At the DFT (r2SCAN) level, Ti2PdCu3Al2 [P-4m2] shows an energy above hull of 0.0 meV/atom, a cohesive energy of 4.50 eV/atom, a states at Fermi level of 0.30 per eV per atom, an unenhanced Sommerfeld coefficient of 5.68 mJ/(mol K²) and a density of 6.72 g/cm³. According to DFT (r2SCAN), LaYMg2Ag4 [R-3m] has an energy above hull of 16 meV/atom, a cohesive energy of 3.14 eV/atom, a states at Fermi level of 0.75 per eV per atom, an unenhanced Sommerfeld coefficient of 14.24 mJ/(mol K²) and a density of 6.51 g/cm³. According to DFT (r2SCAN), Ti2AlN [R-3m] has an energy above hull of 68 meV/atom, a cohesive energy of 5.66 eV/atom, a states at Fermi level of 0.44 per eV per atom, an unenhanced Sommerfeld coefficient of 4.12 mJ/(mol K²) and a density of 4.31 g/cm³. In the lab, Ti2AlN (H phase, P63/mmc) shows a density of 4.29 g/cm³ (from X-ray lattice parameters). In the lab, Ti2AlN (MAX phase, P63/mmc) shows a Sommerfeld coefficient of 5.92 mJ/(mol K²) (low-temperature heat capacity). At the PET-OMAD-S (machine-learned potential) level, InAsO4 [Cmcm] shows a lowest optical phonon at the zone centre (negative if imaginary) of 82.04 cm⁻¹, a mean linear thermal expansion coefficient at 300 K of 4.641 10⁻⁶/K, a mean Grüneisen parameter at 300 K of 0.422, a heat capacity at constant pressure at 300 K of 111.90 J/(mol K) and an entropy at 298.15 K of 121.26 J/(mol K). When InAsO4 (phase not stated) is measured, the heat capacity is 119.32 J/(mol K) (298 K). At the PBEsol+DMFT level, Fe3Mo3Ge2 [R32] shows an electronic heat capacity coefficient γ of 42.504 mJ/(mol K²). At the DFT (r2SCAN) level, LaZnInS3 [Pnma] shows a vibrational entropy (50 K) of 37.2 J/(mol K), a vibrational entropy (100 K) of 91.8 J/(mol K), a vibrational entropy (200 K) of 174.0 J/(mol K), a vibrational entropy (298 K) of 229.2 J/(mol K), a vibrational entropy (600 K) of 330.6 J/(mol K) and a vibrational entropy (1000 K) of 406.2 J/(mol K). At the DFT (r2SCAN) level, gold (Au) [R-3m] shows an energy above hull of 0.0 meV/atom, a cohesive energy of 3.42 eV/atom, a states at Fermi level of 0.27 per eV per atom, an unenhanced Sommerfeld coefficient of 0.63 mJ/(mol K²) and a density of 18.64 g/cm³. When Au (Fm-3m) is measured, the cohesive energy is 3.81 eV per atom (0 K) and the Sommerfeld coefficient is 0.729 mJ/(mol K²) (low-temperature specific heat). When Au (native gold, Fm-3m) is measured, the density is 19.3 g/cm³. At the DFT (r2SCAN) level, La8Co2Ag3 [C2/m] shows an energy above hull of 98 meV/atom, a cohesive energy of 3.86 eV/atom, a states at Fermi level of 0.93 per eV per atom, an unenhanced Sommerfeld coefficient of 28.5 mJ/(mol K²) and a density of 6.68 g/cm³. According to PBEsol+DMFT, the (001) face of NiSeS [P213] (8.5 Å film) has an electronic heat capacity coefficient γ of 10.017 mJ/(mol K²). According to DFT (r2SCAN), Sr2PdGa3Ge4 [P-4m2] has an energy above hull of 82 meV/atom, a cohesive energy of 3.61 eV/atom, a states at Fermi level of 0.29 per eV per atom, an unenhanced Sommerfeld coefficient of 6.9 mJ/(mol K²) and a density of 6.18 g/cm³. At the DFT (r2SCAN) level, Sr2Zn4SnSi3 [P-4m2] shows an energy above hull of 50 meV/atom, a cohesive energy of 3.00 eV/atom, a states at Fermi level of 0.16 per eV per atom, an unenhanced Sommerfeld coefficient of 3.7 mJ/(mol K²), a density of 5.23 g/cm³ and a formation energy with spin-orbit coupling of -0.328 eV/atom. According to PBEsol+DMFT, VCr2Co4Rh [I4/mmm] has an electronic heat capacity coefficient γ of 35.240 mJ/(mol K²). According to PBEsol+DMFT, delafossite PdCoO2 [R-3m] (+3.6% shear strain between [11-20] and [0001]) has an electronic heat capacity coefficient γ of 1.412 mJ/(mol K²). In the lab, unstrained PdCoO2 (R-3m) shows a Sommerfeld coefficient of 1.28 mJ/(mol K²). At the DFT (r2SCAN) level, ZnIn2SnP4 [I-42m] shows a vibrational entropy (50 K) of 30.4 J/(mol K), a vibrational entropy (100 K) of 83.2 J/(mol K), a vibrational entropy (200 K) of 176.0 J/(mol K), a vibrational entropy (298 K) of 244.0 J/(mol K), a vibrational entropy (600 K) of 376.0 J/(mol K) and a vibrational entropy (1000 K) of 476.0 J/(mol K). According to r2SCAN, harmonic, Mn6FeZnN2 [P4/mmm] has a ratio of the lowest phonon gap's upper edge to its lower (1 if there is no gap) by r2SCAN of 1.26, a zero-point energy by r2SCAN of 49.7 meV per atom and a vibrational entropy at 298 K by r2SCAN of 253 J/(mol K). According to DFT (r2SCAN), Ba3InGaGe2 [Imm2] has an energy above hull of 23 meV/atom, a cohesive energy of 3.39 eV/atom, a states at Fermi level of 0.37 per eV per atom, an unenhanced Sommerfeld coefficient of 6.09 mJ/(mol K²) and a density of 5.34 g/cm³. At the DFT (r2SCAN) level, Zr3NiCu2 [Cmmm] shows an energy above hull of 83 meV/atom, a cohesive energy of 5.10 eV/atom, a states at Fermi level of 0.85 per eV per atom, an unenhanced Sommerfeld coefficient of 12.00 mJ/(mol K²) and a density of 7.49 g/cm³. According to r2SCAN, quasi-harmonic to first order, at constant pressure, with the electrons' part, if any, B20 MnSi [P213] has a heat capacity at constant pressure at 300 K by r2SCAN of 44.2 J/(mol K). When it is measured, the heat capacity is 45.93 J/(mol K) (298.15 K). According to DFT (r2SCAN), La6ScAg5 [Cmmm] has an energy above hull of 50 meV/atom, a cohesive energy of 3.67 eV/atom, a states at Fermi level of 0.76 per eV per atom, an unenhanced Sommerfeld coefficient of 21.6 mJ/(mol K²) and a density of 6.95 g/cm³. At the DFT (r2SCAN) level, Sc3TiCo2 [Cmcm] shows an energy above hull of 117 meV/atom, a cohesive energy of 4.50 eV/atom, a states at Fermi level of 0.66 per eV per atom, an unenhanced Sommerfeld coefficient of 9.30 mJ/(mol K²) and a density of 4.71 g/cm³. At the DFT (r2SCAN) level, AuSn with lead occupying 1 out of 10 tin sites shows a volume change on forming from the elements of 2.25 %, a heat of formation of -0.183 eV/atom and an energy above competing phases of -0.0025 eV/atom. According to DFT (r2SCAN), Zr3Zn2In [P4/mmm] has an energy above hull of 39 meV/atom, a cohesive energy of 4.06 eV/atom, a states at Fermi level of 0.73 per eV per atom, an unenhanced Sommerfeld coefficient of 10.32 mJ/(mol K²) and a density of 7.36 g/cm³. According to r2SCAN+rVV10, In2S [P31m] has an energy above hull of 79 meV/atom, a cohesive energy of 3.18 eV/atom, a states at Fermi level of 0.11 per eV per atom, an unenhanced Sommerfeld coefficient of 0.81 mJ/(mol K²) and a density of 5.85 g/cm³. In the lab, In2S (phase not stated) shows a density of 5.87 g/cm³. At the DFT (r2SCAN) level, Ca3Ag4Ga2 [C2/m] shows an energy above hull of 50 meV/atom, a cohesive energy of 2.95 eV/atom, a states at Fermi level of 0.44 per eV per atom, an unenhanced Sommerfeld coefficient of 9.45 mJ/(mol K²) and a density of 5.63 g/cm³. At the DFT (r2SCAN) level, CuIn3P2S2 [P-4m2] shows a vibrational entropy (50 K) of 37.6 J/(mol K), a vibrational entropy (100 K) of 96.8 J/(mol K), a vibrational entropy (200 K) of 193.6 J/(mol K), a vibrational entropy (298 K) of 263.2 J/(mol K), a vibrational entropy (600 K) of 396.0 J/(mol K) and a vibrational entropy (1000 K) of 496.0 J/(mol K). According to r2SCAN+rVV10, rhombohedral cesium germanium bromide (CsGeBr3) has an isochoric heat capacity (50 K) of 82.0 J/(mol K), an isochoric heat capacity (100 K) of 108.0 J/(mol K), an isochoric heat capacity (200 K) of 119.5 J/(mol K), an isochoric heat capacity (298 K) of 122.5 J/(mol K), an isochoric heat capacity (600 K) of 124.0 J/(mol K) and an isochoric heat capacity (1000 K) of 124.5 J/(mol K). At the r2SCAN+rVV10, harmonic, at constant volume level, Ca3Cu4Ge4 [Immm] shows a harmonic heat capacity at 298 K by r2SCAN of 261 J/(mol K). According to PBEsol+DMFT, Hf3TiCN3 [P4mm] has an electronic heat capacity coefficient γ of 6.760 mJ/(mol K²). At the r2SCAN+rVV10 level, Ag3PuI2Cl6 [C2/m] shows an energy above hull of 54 meV/atom, a cohesive energy of 3.12 eV/atom, a states at Fermi level of 0.51 per eV per atom, an unenhanced Sommerfeld coefficient of 14.4 mJ/(mol K²), a density of 5.20 g/cm³ and a formation energy with spin-orbit coupling of -1.126 eV/atom. At the r2SCAN+rVV10 level, As8Se9 [R-3m] shows an energy above hull of 36 meV/atom, a cohesive energy of 2.96 eV/atom, a states at Fermi level of 0.009 per eV per atom, an unenhanced Sommerfeld coefficient of 0.3 mJ/(mol K²) and a density of 5.56 g/cm³. According to PBEsol+DMFT, Ru3CoNi2 [Pmmm] has an electronic heat capacity coefficient γ of 33.882 mJ/(mol K²). According to r2SCAN+rVV10, Si–Li–Y–O glass (25.9 at.% Si, 8 at.% Li, 4.2 at.% Y and 62 at.% O) (remark: a learned potential made the glass) has a vibrational entropy at 300 K of 1.84 k_B per atom and a zero-point energy of 95.6 meV/atom.